Calculated properties

NbSTe in P3m1 by DFT-LDA -> average volume per atom 22.1 Å^3/atom
ZrTe in P4/nmm, -1.2% biaxial strain in the (001) plane by HSE06+D3(BJ) -> average volume per atom 22.3 Å^3/atom [experimental value: unstrained ZrTe (P-6m2): volume = 23.68 Å³/atom (diffraction)]
K2Au2ICl3 in Cm by PET-OMAD-S (machine-learned potential) -> average volume per atom 35.1 Å^3/atom
BiCu4O3 in P4/nbm by r2SCAN+rVV10 -> average volume per atom 12.8 Å^3/atom
K2PtTeS in Imm2 by r2SCAN+rVV10 -> average volume per atom 27.7 Å^3/atom
SrZn3(CO3)4 in R32 by r²SCAN -> average volume per atom 10.6 Å^3/atom
Sn2Mg2S3Se in Pmm2 by r²SCAN -> average volume per atom 28.8 Å^3/atom
HfTaGe in I4/mmm by optB88-vdW -> average volume per atom 18.6 Å^3/atom
BaH2Te2O8 in P21/c by r²SCAN -> average volume per atom 13.1 Å^3/atom [experimental value: volume = 12.87 Å³/atom (295 K, diffraction)]
MgLaSn2 in P4/mmm by optPBE-vdW -> average volume per atom 27.5 Å^3/atom
AgCd2GaO4 in I-42m by r²SCAN -> average volume per atom 14.8 Å^3/atom
Pb8Cd(BO3)6 in R-3 by r²SCAN -> average volume per atom 15.4 Å^3/atom
Ti2Mo3CrC6 in P-6m2 by r²SCAN -> average volume per atom 9.8 Å^3/atom
LiTl2AlCl6 in Fm-3m by r²SCAN -> average volume per atom 23.5 Å^3/atom
Cd4GeSe6 in Cc by r2SCAN+rVV10 -> average volume per atom 26.4 Å^3/atom [experimental value: volume = 26.27 Å³/atom (293 K, diffraction)]
Na2AgPaCl8 in P2/m by r2SCAN+rVV10 -> average volume per atom 27.4 Å^3/atom